As measured, Ti6O (P-31m) has a volume of 15.43 Å³/atom (diffraction). When Ti6O (space group Cmmm) is calculated with MACE-MPA-0 (machine-learned potential), the cell volume per atom is 14.9 Å3/atom. We ran DFT (r2SCAN) on the Zr2Cu2Si2AsP (101) surface (space group P4mm) (terminated by a half layer of As over CuSi) and found that its E_vac − EF is 4.70 eV. When MgCd2ZnO4 (space group Imma) is calculated with DFT (r2SCAN), the average second-order on-site IFC of Mg atoms is 133 N/m, the average second-order on-site IFC of Cd atoms is 156 N/m, the average second-order on-site IFC of Zn atoms is 111 N/m and the average second-order on-site IFC of O atoms is 130 N/m. We ran r2SCAN+rVV10 on amorphous In88Mg12 oxide (remark: a learned potential made the glass) and found that its dens. is 6.601 g/cm3, its Young's modulus E is 115.857 GPa, its cation coordination number (mean) is 5.545, its average nearest-neighbor bond length is 2.151 Å and its formation energy per atom is -1.891 eV atom⁻¹. When Li2HgSiSSe3 (space group Cm) (Cm order with 50% unlike pairs) is calculated with DFT (r2SCAN), the E − E(Cm order, 67% unlike pairs) is 6.605 meV/atom. When C2H4N2Se2 (space group P21/c) is calculated with PBEsol+D3(BJ), the calculated lowest direct bandgap is 1.665 eV. When U(C2O4)2·2H2O (space group C2/c) is calculated with r2SCAN+rVV10, the interlayer spacing in the crystal is 4.99 Å and the shortest interatomic distance between layers is 1.83 Å. When FeSb2O6 (space group P42/mnm) is calculated with DFT (r2SCAN), the Fe-site μ_spin magnitude (incl. SOC) is 3.55 μB and the total spin moment (SOC included) is 4.17 μB per formula unit. When ZrTaMo2 (space group Imm2) is calculated with DFT (r2SCAN), the CIELAB lightness L* is 81, the redness (a*) is 1, the color parameter b* is 3 and the CIE 1976 a,b chroma is 3. We ran hybrid DFT (HSE06) on AgNCO (space group R3m) (on the lattice of NaNCO) and found that its mean nearest-neighbour distance is 1.480 Å and its ⟨d⟩ from the Ag site to its 6 NNs is 2.498 Å. We ran r2SCAN+U and HSE06 on LaZnFeSnO6 (space group Pc) and found that its frequency of the highest polar LO mode is 763 cm-1. We ran PBEsol+D3(BJ) on CaPbF6 (space group R-3) and found that its direction-averaged optical dielectric constant is 2.952, its direction-averaged n(0) is 1.718 and its birefringence Δn (ne − no) is 0.106. We ran DFT (r2SCAN) on Y3NS2 (space group P-3m1) and found that its spectral reflectance R(λ) at 450 nm is 5 %, its spectral reflectance R(λ) at 550 nm is 48 %, its spectral reflectance R(λ) at 633 nm is 72 % and its spectral reflectance R(λ) at 650 nm is 75 %. When FeTaTe3 (space group P21/m) is calculated with r2SCAN+rVV10 shifted to the HSE06 gap, the calculated absorption onset relative to the band gap is 0.19 eV, the direct absorption onset at α = 10 μm⁻¹ is 0.54 eV, the 589 nm absorption coefficient due to k-conserving transitions is 34 per μm and the theoretical maximum power conversion efficiency of a 0.5 μm thick solar cell from direct absorption is 4.0 %. When P21/m TaSe3(001) on Ia-3 In2O3(100) is calculated with r2SCAN+rVV10 with HSE06 band edges (remark: this method failed a lab check: a barrier's change between two metals on one substrate), the ΦBn is -0.0353 eV and the ΦBp is 2.64 eV. When Sb3O7 (space group Imma) is calculated with DFT (r2SCAN), the Sb 5s partial density of states at the Fermi level per eV per Sb atom is 0.066, the Sb 5p partial density of states at the Fermi level per eV per Sb atom is 0.012 and the O 2p partial density of states at the Fermi level per eV per O atom is 0.039. We ran DFT (r2SCAN) on BaLaAu4 (space group I-4m2) and found that its mean density of states in a window of roughly ±0.2 eV centred on EF is 0.518 states/eV per atom. When Cd4HgSe2Te3 (space group Imm2) is calculated with Stillinger-Weber (force field), the Voigt–Reuss–Hill shear modulus is 21.82 GPa, the isotropic Young's modulus in the Voigt–Reuss–Hill (VRH) scheme is 56.61 GPa, the VRH Poisson's ratio is 0.297, the longitudinal wave velocity of the polycrystalline aggregate is 3.458 km/s, the transverse sound velocity vt of the polycrystalline aggregate is 1.859 km/s and the Debye temperature (elastic) is 196.1 K. When the α-BaAl2Ge2 (101) surface (terminated by Ge over Al and Ge) is calculated with DFT (r2SCAN), the E_vac − EF is 4.07 eV. When TiWInC (space group P63mc) is calculated with SevenNet-0 (machine-learned potential), the elastic stiffness coefficient c44 is 52.50 GPa, the VRH Poisson's ratio is 0.323, the longitudinal wave velocity of the polycrystalline aggregate is 4.801 km/s, the transverse sound velocity vt of the polycrystalline aggregate is 2.454 km/s and the Debye temperature (elastic) is 333.0 K. We ran DFT (r2SCAN) on La5RuPb3 (space group P63/mcm) and found that its density of states at the Fermi energy is 0.79 per eV per atom. When a random alloy of Cr2Ga0.5Al0.5C (space group P63/mmc) is calculated with DFT (r2SCAN), the ΔE_mix is 19.6 meV/atom, the alloy interaction parameter is 0.313 eV per shared site, the total spin moment per atom is 0.00 μB/atom, the crystallographic density Dx is 5.76 g/cm3 and the relative volume deviation from Vegard's law is 2.4 %. We ran DFT (r2SCAN) on InGa4N5 (space group I-4m2) and found that its lowest q = 0 optical phonon frequency ν_opt (minus sign if imaginary) is 98.76 cm-1. We ran r2SCAN+SOC on VRuAs (space group Pnma) and found that its MCA constant is 0.19 MJ/m³ and its anisotropy energy E_ani is 0.051 meV per magnetic atom. When La2ZnRhO6 (space group R-3) is calculated with DFT (r2SCAN), the Rh 4d orbital occupancy per atom is 6.9, the EF-referenced center of mass of the occupied Rh 4d partial DOS is -3.34 eV, the O 2p orbital occupancy per atom is 4.9 and the EF-referenced center of mass of the occupied O 2p partial DOS is -3.28 eV. We ran DFT (r2SCAN) on Ba3Ag9Zn2 (space group Immm) and found that its electric field gradient (EFG) Vzz at zinc nuclei is 5.80 ×10²¹ V/m², its electric field gradient asymmetry η at the zinc nucleus is 0.27, its magnitude of CQ(Zn) is 17.1 MHz and its highest Zn NQR frequency is 5.06 MHz. When a HfS2/BiTeI van der Waals heterostructure is calculated with r2SCAN+rVV10, the interlayer binding energy is 11.78 meV/Å^2, the vdW gap width is 3.507 Å and the interface dipole potential step is 0.056 eV. When CdAt2 (space group R-3m) is calculated with hybrid DFT (HSE06), the calculated band-gap energy is 2.12 eV. We ran r2SCAN+rVV10 on C8H10N4O2 (space group P-1) and found that its conduction-band effective mass at 3° from [111] is 1.9 m_e, its conduction-band effective mass at 5° from [11−1] is 10 m_e and its conduction-band effective mass at 10° from [1−10] is 35 m_e. We ran r2SCAN+rVV10 with HSE06 band edges on substitutional fluorine on the tellurium site (FTe) in Cd4Te3S (space group Pmm2) (site 1c at 0.5 0 0.27, in the growth that favours it most) and found that its formation energy at the VBM for charge state +1 is 0.47 eV and its formation energy at the VBM for charge state -1 is 2.68 eV. We ran r2SCAN+rVV10 on Ba2BN2Br (space group R-3m) and found that its electric field gradient (EFG) Vzz at bromine nuclei is 0.78 ×10²¹ V/m², its electric field gradient asymmetry η at the bromine nucleus is 0.00, its magnitude of CQ(Br) is 5.85 MHz and its highest Br NQR frequency is 2.93 MHz. When AgAu2O4 (space group I41/a) is calculated with DFT (r2SCAN) (remark: without LO-TO splitting), the maximum zone-center phonon frequency (no LO-TO splitting) is 622 cm-1.